First-principles data

| formula | symmetry | system | method | remark | result | experiment |
|---|---|---|---|---|---|---|
| Zr₂CaBaO₆ | Pm | - | DFT-PBEsol | - | m_e* 0.57 m_e | - |
| ThCs₂I₆ | P3̄m1 | - | DFT-PBE | - | magnetic moment 0.0 μB/atom | - |
| FeSCl | Pca2₁ | - | r2SCAN+rVV10 | - | formation energy -0.7 eV/atom | - |
| lithium metaarsenate (LiAsO₃) | Fddd | - | DFT-r2SCAN | - | mass density 4.52 g/cm³; formation energy ΔE_cp relative to the most competing phases 50 meV/atom; cohesive energy of the solid 4.26 eV/atom | LiAsO3 (C2/c): density 3.66 g/cm³ (single crystal, pycnometry) |
| VKSb | P4/nmm | - | DFT-r2SCAN | the magnetic order is undecided | maximum atomic magnetic moment μ_max 2.68 μ_B; saturation magnetization 0.39 T; magnitude of the spin polarization at the Fermi level 100 %; energy by which FM order is favored over the best competing order 1 meV per magnetic atom | - |
| 2H-molybdenum ditelluride | - | sheet, 2 monolayers | HSE06@PBE | - | surface electron affinity χ 3.5 eV | MoTe2 (P63/mmc): surface electron affinity 4.14 eV (film, 5.6 nm, UPS valence edge combined with the Tauc gap) |
| BeLi₂OF₂ | R3m | - | DFT-r2SCAN | - | mass density 2.84 g/cm³; formation energy ΔE_cp relative to the most competing phases 37 meV/atom; cohesive energy of the solid 5.00 eV/atom | - |
| Tl₂BrF | I4/mcm | - | DFT-HSE06 | - | calculated bandgap 2.6 eV | - |